formula; space group; case; functional; remark; result; experiment
ordered Ba0.8Ca0.2Te; No. 166; 600 K; r2SCAN+rVV10; -; "heat-carrier mean free path (median) 11 nm; κ-weighted median phonon speed 1.5 km/s; thermal-conductivity-weighted median phonon lifetime 6.6 ps"; -
NiGa2O4; No. 74; -; r2SCAN+U; -; "largest site-resolved magnetic moment 1.68 μB; saturation magnetization 0.00 T"; -
Sr2Ir3CuSb4; No. 115; -; r²SCAN; -; density of states at the Fermi level with spin-orbit coupling 0.48 per eV per atom; -
CuHg2InTe4; I-42m; -; HSE; -; calculated energy gap 0.5 eV; -
PtC10N2H10Cl4; No. 12; -; r2SCAN+rVV10; -; effective mass of holes at 4° to the c-axis 6.2 mₑ; -
delafossite CuFeO2; No. 166; -; r2SCAN+U; -; "saturation magnetization 0.00 T; energy by which FM order is favored over the best competing order -10 meV per magnetic atom"; saturation moment per atom = 1.25 μB (delafossite, rhombohedral, powder, in a saturating field, 8 K, pulsed-field magnetization)
Hg3IrO6; No. 148; -; HSE; -; calculated smallest direct gap 1.21 eV; -
NiInGa4; No. 11; -; r²SCAN; -; "unscreened Drude ħω_p 6.40 eV; lowest principal unscreened plasma frequency 5.31 eV; lowest plasmon frequency 13.80 eV; −ε′/ε″ (633 nm) 0.73; solar absorptance α_s (opaque) 24 %; light transmittance τ_v of a 10 nm layer 13 %"; -
YCu2ScO4; No. 164; electron carriers; r2SCAN + SOC; -; "maximum PF/τ at room temperature 13 ×10¹⁰ W/(m K² s); maximum PF/τ at 600 K 26 ×10¹⁰ W/(m K² s); maximum PF/τ at 900 K 34 ×10¹⁰ W/(m K² s)"; -
C18H48Si4Sn; R3; -; HSE; -; calculated energy gap 5.4 eV; -
MnSc2VO6; No. 1; -; r2SCAN+U; -; B_0 172 GPa; -
MgGeP2; I-42d; -; phonons at Γ and the response to a field (r2SCAN); -; "relative permittivity ε_r (static, AMSET input) 10.6; effective polar phonon energy 49 meV"; -
cristobalite-type BPO4; No. 82; -; revTPSS; -; formation enthalpy -2.3 eV atom⁻¹; -
CsKZnSn; No. 11; -; r2SCAN + SOC; -; r²SCAN energy gap with spin-orbit interaction 0.27 eV; -
RbNdS2; No. 166; 600 K; r2SCAN+rVV10; -; "phonon thermal conductivity along the a axis 2.0 W/m-K; lattice thermal conductivity along the b axis 2.0 W/m-K; lattice thermal conductivity along the c axis 1.3 W/m-K"; -
Fe13Ir3; P4/mmm; -; PET-OMat-S (machine-learned potential); -; mean atomic volume 12 A^3/atom; -
Li2Cu2NpTe4; C2/m; -; r2SCAN+rVV10; -; "bulk resistivity times mean free path along the axis where the product is largest 135 ×10⁻¹⁶ Ω m²; spin polarization of the current 52 %"; -
BaSm2FeS5; I4/mcm; -; r²SCAN; -; "bulk modulus divided by modulus of rigidity 1.77; longitudinal speed of sound 4.78 km/s; shear wave velocity 2.71 km/s; average speed of sound 3.01 km/s; θ_D 316 K; glass limit of κ_lat 0.71 W/m-K"; -
RbTbS2; R-3m; (10-14) surface, ending in S over RbTb, from the bulk band edges; HSE; 4f levels left out; surface ionization potential (IP) 5.2 eV; -
PtIn6Ge2O9; No. 225; point defect O_i, at the chemical potential limit most favorable to the defect; r2SCAN with HSE06 band edges; -; ΔH_f (E_F = E_VBM + E_g/2) 2.66 eV; -
petedunnite (CaZnSi2O6); No. 15; -; r²SCAN; -; "vibrational free energy at 50 K 85 meV per atom; vibrational free energy at 100 K 84 meV per atom; vibrational free energy at 200 K 77 meV per atom; vibrational free energy at 298 K 64 meV per atom; vibrational free energy at 600 K -10 meV per atom; vibrational free energy at 1000 K -160 meV per atom"; -
ordered In0.75Ga0.25; No. 221; -; LAK; -; average DOS within approximately ±0.4 eV of the Fermi level 0.427 states/eV per atom; -
Ag2S; No. 129; -; r2SCAN+rVV10; -; "number of 4d electrons per silver atom in filled states 9.8; Ag 4d-band center vs. VBM (occupied states) -4.12 eV; number of 3p electrons per sulfur atom in filled states 4.9; S 3p-band center vs. VBM (occupied states) -3.47 eV"; -
C8H10FeO4; P-1; -; r2SCAN+rVV10; -; maximum spin moment within an atomic sphere 3.44 μB; -
LaTe2; No. 28; -; PBEsol + SOC; -; "a-axis resistivity at room temperature 30 μΩ cm; ρ (I ∥ c) at room temperature 330 μΩ cm"; -
glassy 53ZnO·34SnO₂·13WO₃; -; -; r2SCAN+rVV10; a learned potential made the glass; mass density 6.29 g cm⁻³; -
RbLi2AcI6; No. 148; -; r2SCAN+rVV10; -; "distance between the nearest lithium and iodine atoms 3.00 angstrom; distance between the nearest actinium and iodine atoms 3.25 angstrom; distance between the nearest rubidium and iodine atoms 3.62 angstrom"; -
Cs3AcU2S9; No. 164; -; r2SCAN+rVV10; -; "hole effective mass in the ab plane 0.71 mₑ; hole effective mass along the c axis 0.99 mₑ"; -
CaSb; No. 194; under biaxial strain of +4.5% in the (0001) plane; PET-OMat-S (machine-learned potential); -; mean atomic volume 34 A^3/atom; -
Co in place of Pt at the interface of PtSi(110) on Si(111); -; 1.3×10¹⁴ per cm²; HSE; "an idealized interface; the same calculation in r2SCAN failed its lab check"; "electron injection barrier at the contact 0.63 eV; hole Schottky barrier height 0.52 eV"; -
LaOSe; No. 64; hole-type charge carriers; r2SCAN + SOC; The undoped crystal's own electrons and holes change the coefficient by 10 μV/K or more up to 10¹⁹ per cm³ at 900 K, and the second set's often at heavier doping and lower temperature too. Those values hang on the gap, and on giving electrons and holes the same relaxation time. r2SCAN usually makes a gap too narrow. HSE06 gives these bands a gap of 1.38 eV; "Seebeck coefficient S at room temperature and doping concentration 1e+18 cm⁻³ 522 μV K⁻¹; Seebeck coefficient S at room temperature and doping concentration 1e+19 cm⁻³ 324 μV K⁻¹; Seebeck coefficient S at room temperature and doping concentration 1e+20 cm⁻³ 132 μV K⁻¹; Seebeck coefficient S at room temperature and doping concentration 1e+21 cm⁻³ 17 μV K⁻¹"; -
Cu2AlBSe4; No. 82; point defect Be_B, at the chemical potential limit most favorable to the defect; r2SCAN with HSE06 band edges; -; ΔH_f (E_F = E_VBM + E_g/2) -0.68 eV; -